Computed values

## InLa12Si6 (Im-3)
r2SCAN meta-GGA results
bulk modulus: 41 GPa

## B4C (Cm)
r2SCAN+D4 results
bulk modulus: 247 GPa
experiment: B4C (R-3m): bulk modulus 234.9 GPa (ceramic, 298 K, ultrasonic)

## AgAsOSe (P21)
r2SCAN meta-GGA results
bulk modulus: 23 GPa

## Ni8SiSe15 (Cm)
r2SCAN meta-GGA results
bulk modulus: 80 GPa

## K2MgC2O6 (R-3m)
PET-OMat, Reuss's bound at 300 K, on a structure that the potential relaxed and DFT didn't results
bulk modulus: 31 GPa
experiment: bulk modulus 57 GPa (single crystal, synchrotron single-crystal XRD in a diamond-anvil cell)

## Al4SrS7 (Pmn21)
r2SCAN meta-GGA results
bulk modulus: 21 GPa

## HfSc5 (Amm2)
r2SCAN meta-GGA results
bulk modulus: 64 GPa

## MgNi4Sn (F-43m)
r2SCAN meta-GGA results
bulk modulus: 153 GPa

## TaMo3B2C2 (Amm2)
r2SCAN meta-GGA results
bulk modulus: 331 GPa

## AgBF5 (C2/c)
r2SCAN meta-GGA results
bulk modulus: 27 GPa

## Zn4Pt2K (P4/mmm)
r2SCAN meta-GGA results
bulk modulus: 42 GPa

## CoLiAs (P4/nmm)
r2SCAN meta-GGA results
bulk modulus: 61 GPa

## pyrite-type MgSe2 (Pa-3)
PET-OMAD-S (machine-learned potential) results
bulk modulus: 51 GPa

## Mg4Ag3F12 (Im-3)
r2SCAN meta-GGA results
bulk modulus: 92 GPa

## TaBiS2 (P63/mmc)
r2SCAN+rVV10 results
bulk modulus: 95 GPa

## ZnPtPd2 (P4/mmm)
r2SCAN meta-GGA results
bulk modulus: 195 GPa

## IrPTe (P213)
r2SCAN meta-GGA results
bulk modulus: 168 GPa

## InAu4Sb3 (Cmmm)
r2SCAN+rVV10 results
bulk modulus: 94 GPa

## ZrTe (P-6m2)
r2SCAN meta-GGA results
bulk modulus: 100 GPa

## WAl2MnO8 (Cmmm)
r2SCAN+U results
bulk modulus: 226 GPa

## Mo2Mg4O9 (C2/c)
r2SCAN+U results
bulk modulus: 156 GPa

## Al2FeTeO8 (Cmmm)
r2SCAN+U results
bulk modulus: 225 GPa

## ZnP3 (Pmmn)
r2SCAN meta-GGA results
bulk modulus: 79 GPa

## K6PaO6 (R-3)
r2SCAN meta-GGA results
bulk modulus: 26 GPa

## La3Sb2Te (P-3m1)
MACE-MPA-0 (machine-learned potential) results
bulk modulus: 50 GPa

## CoTmC (P42/mmc)
r2SCAN meta-GGA results
bulk modulus: 144 GPa

## IrYSi3 (I4mm)
r2SCAN meta-GGA results
bulk modulus: 139 GPa

## Pd8Fe2Sb (C2/m)
r2SCAN meta-GGA results
bulk modulus: 166 GPa

## RuZrSi (P-62m)
r2SCAN meta-GGA results
bulk modulus: 203 GPa

## Ga4Mg4La3 (Immm)
r2SCAN meta-GGA results
bulk modulus: 56 GPa

## gallosilicate sodalite Ga3Na4Si3O12Cl
r2SCAN meta-GGA results
bulk modulus: 60 GPa

## Ag7Mg2Sr3 (R-3m)
r2SCAN meta-GGA results
bulk modulus: 51 GPa